Q: What does HSE06 give for orthorhombic LiHF2 (space group Pnnm, No. 58)?
A: The calculated least direct gap is 10.90 eV and the density is 2.37 g/cm³.
As measured, LiHF2 (R-3m) has a density of 2.22 g/cm³.

Task: estimate the r2SCAN+U result for LiNiMn2F7 (space group P-1).
Answer: calculated least direct gap 3.55 eV

Task: estimate the r2SCAN result for antifluorite Na2O.
Answer: calculated least direct gap 2.62 eV

Task: estimate the HSE06 result for hexagonal LiCaBS3 (space group P-62c, No. 190).
Answer: calculated least direct gap 4.23 eV

Task: estimate the r2SCAN result for Sr2CaSb2 (space group P-3m1).
Answer: calculated least direct gap 1.12 eV

Q: What does r2SCAN give for triclinic Li2AuPS4 (space group P1, No. 1)?
A: The calculated least direct gap is 2.18 eV.

Task: estimate the r2SCAN+rVV10 result for rhombohedral FeCr(BO3)2 (space group R-3, No. 148).
Answer: calculated least direct gap 1.20 eV

Q: What does HSE06 give for tetragonal Ce3O2N2Te (space group P-4m2, No. 115)?
A: The calculated least direct gap is 1.50 eV.

Q: What does HSE06 give for rhombohedral Na3YBr6 (space group R-3, No. 148)?
A: The calculated least direct gap is 5.80 eV.

Task: estimate the HSE06 result for cubic BaSnO3 (space group Pm-3m, No. 221).
Answer: calculated least direct gap 3.08 eV
When it is measured, the smallest direct gap is 3.1 eV (cubic perovskite, single crystal, optical transmission).

Q: What does HSE06 give for monoclinic SrCu2S2 (space group C2/m, No. 12)?
A: The calculated least direct gap is 2.14 eV.

Q: What does HSE06 give for CaMgSi2N4 (space group I-4)?
A: The calculated least direct gap is 5.31 eV.

Q: What does r2SCAN+rVV10 give for trigonal Mg2Zn2Ta2O9 (space group P-3, No. 147) (NM calculation)?
A: The calculated least direct gap is 4.20 eV.

Task: estimate the HSE06 result for monoclinic ordered Rb1.5Na0.5PdH2 (space group P2_1/m, No. 11).
Answer: calculated least direct gap 1.10 eV

Q: What does PBEsol give for cubic Ba2ZnWO6 (space group Fm-3m, No. 225)?
A: The calculated least direct gap is 3.15 eV.

Q: What does HSE06 give for monoclinic Cs2O (space group P2_1/c, No. 14)?
A: The calculated least direct gap is 2.39 eV.
In the lab, Cs2O (R-3m) shows a smallest direct gap of 2.2 eV (powder, 4.2 K, optical absorption).

Q: What does HSE06 give for fluorite-type BaCl2?
A: The calculated least direct gap is 6.94 eV.

Q: What does HSE06 give for half-Heusler TiPdSn?
A: The calculated least direct gap is 1.68 eV and the density is 7.80 g/cm³.

Q: What does HSE06 give for monoclinic ThSnF6 (space group P2_1/m, No. 11)?
A: The calculated least direct gap is 5.93 eV.

Q: What does HSE06 give for monoclinic (CF4)(ClF3) (space group Cm, No. 8)?
A: The calculated least direct gap is 4.87 eV.

Task: estimate the HSE06 result for rhombohedral K2Sn2O3 (space group R-3m, No. 166).
Answer: calculated least direct gap 1.64 eV

Task: estimate the HSE06 result for Cs2Se (space group I4/mmm).
Answer: calculated least direct gap 1.92 eV

Q: What does HSEsol give for Rb2SbCl6 (space group P4/mmm)?
A: The calculated least direct gap is 1.07 eV, the calculated band gap with spin-orbit coupling is 0.69 eV, the density is 3.16 g/cm³ and the energy above competing phases is 1 meV/atom.

Task: estimate the HSE06 result for triclinic Hg3Sb2F12 (space group P-1, No. 2).
Answer: calculated least direct gap 2.87 eV

Task: estimate the r2SCAN+rVV10 result for SrCuIO6 (space group P312).
Answer: calculated least direct gap 1.47 eV

Task: estimate the HSE06 result for trigonal KBF4 (space group P-3m1, No. 164).
Answer: calculated least direct gap 10.35 eV

Q: What does HSE06 give for monoclinic CsSbO3 (space group P2_1/m, No. 11)?
A: The calculated least direct gap is 4.32 eV.

Q: What does HSE06+D3 give for triclinic Ag3HgAsO4 (space group P1, No. 1)?
A: The calculated least direct gap is 2.43 eV, the density is 8.11 g/cm³ and the energy above competing phases is -8 meV/atom.

Task: estimate the HSE06 result for RbTlSe2 (space group R-3m).
Answer: calculated least direct gap 1.05 eV

Task: estimate the HSEsol result for Cs3SbO3 (space group P213).
Answer: calculated least direct gap 4.20 eV, calculated band gap with spin-orbit coupling 4.15 eV, density 5.03 g/cm³ and energy above competing phases -94 meV/atom

Q: What does HSE06 give for cadmoindite (CdIn2S4)?
A: The calculated least direct gap is 2.34 eV.
As measured, it has a smallest direct gap of 2.62 eV (300 K, absorption).

Task: estimate the HSE06 result for rhombohedral NaSnF3 (space group R-3, No. 148).
Answer: calculated least direct gap 5.00 eV